Calculated properties

InGaS3 in Cmc21, self-trapped hole / r²SCAN+rVV10 / trapping energy 0.09 eV / level above valence band 0.50 eV / distortion energy 0.41 eV
hexagonal Li3As in #194, positive charge carriers (holes) / HSE06 + spin-orbit coupling / Seebeck coefficient at 600 K (doping 1e+18 per cm³) 572 μV/K / Seebeck coefficient at 600 K (doping 1e+19 per cm³) 376 μV/K / Seebeck coefficient at 600 K (doping 1e+20 per cm³) 204 μV/K / Seebeck coefficient at 600 K (doping 1e+21 per cm³) 84 μV/K
InP(110) covered by Cu3NbSe4(110) / r²SCAN+rVV10 / work of separation 0.808 J/m² / shortest distance across 2.19 Å / interface dipole -0.173 eV
monoclinic RuNdSi2 in #11 / r2SCAN meta-GGA / absorption of a small sphere in water (400 to 700 nm) 13 μm²/μm³ / absorption of a small sphere in water (700 to 1350 nm) 6.9 μm²/μm³
tetragonal Ni4Y2SbAs3 in #115 / r2SCAN meta-GGA / nearest neighbours (Ni–As) 2.30 Å / nearest neighbours (Ni–Sb) 2.47 Å / nearest neighbours (Y–Ni) 3.04 Å
orthorhombic Ru3NiP2 in #26 / r2SCAN meta-GGA (remark: elastically unstable) / elastic constant (C11) 358 GPa / elastic constant (C12) 209 GPa / elastic constant (C13) 195 GPa / elastic constant (C22) 404 GPa / elastic constant (C23) 233 GPa / elastic constant (C33) 195 GPa
orthorhombic ZrLa2S5 in #62 / r²SCAN0 / lattice constant a 11.587 Å / lattice constant b 8.200 Å / lattice constant c 7.429 Å [experiment: a = 11.478, b = 8.201, c = 7.38 Å (100 K, diffraction, on the paper's own axes)]
orthorhombic Ir2Nb3Ti3 in #25 / GGA-PBEsol / density of states within about 0.2 eV of the Fermi level 0.825 states/eV per atom / shear modulus (Hill average) 84.91 GPa / Young's modulus (Hill average) 224.8 GPa / Poisson's ratio (Hill average) 0.324 / longitudinal speed of sound in a polycrystal 5.570 km/s / transverse speed of sound in a polycrystal 2.843 km/s
amorphous 77.1HfO2-12.5TiO2-4.2Ta2O5-6.2MgO (mol%) / r²SCAN+rVV10 (remark: a learned potential made the glass) / density 8.490 g/cm³ / Young's modulus 136.378 GPa / mean coordination of the cations 6.215 / mean bond length 2.075 Å / formation energy -3.573 eV/atom
Li3Zn2SbO6 in C2/m, W on Sb's site / r²SCAN with HSE06 band edges / transition level above valence band (0/-1) 4.20 eV
hexagonal ZnAuTi in #194 / r2SCAN meta-GGA / magnetic moment 0.0 μB/atom
orthorhombic PtK2TeS in #44 / r²SCAN+rVV10 / hole mass (along a) 0.51 m_e / hole mass (along c) 5.8 m_e / hole mass (along b) 14 m_e
trigonal AlGa2P3 in #156, with the lattice vectors of Ga2AlAs3 / GGA-PBEsol (remark: without LO-TO splitting) / highest zone-center phonon 404 cm-1
monoclinic BiTeI in #11, tin incorporated on the bismuth sublattice (SnBi) / r²SCAN+rVV10 with HSE06 band edges / transition level above valence band (0/-1) 0.75 eV / transition level below conduction band (0/-1) 0.98 eV
rhombohedral AlSCl in #160, [11-20] axis strained uniaxially by -0.8% / rev-vdW-DF2 / onset of strong absorption (10 per μm) 4.779 eV / reflectance at 589 nm 13.59 % / refractive index at 589 nm 2.168 / extinction coefficient at 589 nm 0.000 / refractive index at 193 nm 2.271 / extinction coefficient at 193 nm 1.635
rhombohedral Co9WVTi in #160, -1.2% (11-20) biaxial strain / r2SCAN meta-GGA / lattice constant a 4.968 Å / lattice constant c 18.00 Å / density 10.42 g/cm³ / mean distance to the nearest neighbour 2.420 Å / shortest distance from W to its first shell of neighbours 2.478 Å / longest distance from W to its first shell of neighbours 2.524 Å
Mg2Cd2Te3Se in C2, (11-1) surface, ending in CdTe over Te, from the bulk band edges / r²SCAN+rVV10 / surface electron affinity 4.1 eV
tetragonal Au4RhY5 (110) in #123, 10.0 Å thick film / r2SCAN meta-GGA / calculated band gap 0.0 eV
TaW2MoB4 in Pmm2 / r2SCAN meta-GGA / elastic constant (C11) 585 GPa / elastic constant (C12) 211 GPa / elastic constant (C13) 222 GPa / elastic constant (C22) 556 GPa / elastic constant (C23) 225 GPa / elastic constant (C33) 555 GPa
monoclinic NbLaO4 in #13 / r2SCAN meta-GGA / elastic constant (C46) -12.2 GPa
a-Si0.71La0.29O1.172N0.456 / a learned potential / density 3.895 g/cm³ / number density 72.216 atoms/nm³ / mean coordination of the cations 4.901
monoclinic PdSeO4 in #15 / r2SCAN meta-GGA / rms displacement at 298 K (O, a) 0.119 Å / rms displacement at 298 K (O, b) 0.166 Å / rms displacement at 298 K (O, c) 0.116 Å
tetragonal VAs in #109 / HSE06 hybrid DFT / volume 15 Å³/atom
rhombohedral Pd9Sc2Ca in #166 / r2SCAN meta-GGA / quadrupole coupling size (Sc) 4.94 MHz / highest NQR line (Sc) 1.06 MHz
monoclinic PbLi2Cs2Br6 in #12 / r²SCAN+rVV10 / formation energy -1.6 eV/atom
hexagonal Ni7Ce2 in #194 / r2SCAN meta-GGA / formation energy -0.3 eV/atom
hexagonal AlPt3 in #187 / MACE-MPA-0 (machine-learned potential) / formation energy -0.5 eV/atom [experiment: AlPt3 (P4/mbm): formation enthalpy = -280 kJ/mol (quoted from the de Boer 1988 and Pretorius 1991 compilations)]
Sn5Ge4Si3 in P3m1 / HSE06 hybrid DFT / calculated band gap 0.0 eV
cubic Bi4Ge3O12 in #220 / rVV10 / lattice constant a 10.633 Å [experiment: a = 10.527 Å (eulytite type)]
tetragonal Be4Te3Se in #115, positive charge carriers (holes) / r²SCAN + spin-orbit coupling / Seebeck coefficient at 300 K (doping 1e+18 per cm³) 386 μV/K / Seebeck coefficient at 300 K (doping 1e+19 per cm³) 209 μV/K / Seebeck coefficient at 300 K (doping 1e+20 per cm³) 98 μV/K / Seebeck coefficient at 300 K (doping 1e+21 per cm³) 22 μV/K
monoclinic YSeO3F in #14, positive charge carriers (holes) / r²SCAN + spin-orbit coupling / highest power factor over relaxation time (300 K) 15 ×10¹⁰ W/(m K² s) / highest power factor over relaxation time (600 K) 19 ×10¹⁰ W/(m K² s) / highest power factor over relaxation time (900 K) 19 ×10¹⁰ W/(m K² s)
tetragonal Au5CaSr4 in #123 / r2SCAN meta-GGA (remark: metallic, and in good metals electrons carry most of the heat) / bulk over shear modulus 2.30 / longitudinal sound speed 2.90 km/s / transverse sound speed 1.52 km/s / mean sound speed 1.70 km/s / Debye temperature 170 K / minimum lattice thermal conductivity 0.37 W/(m K)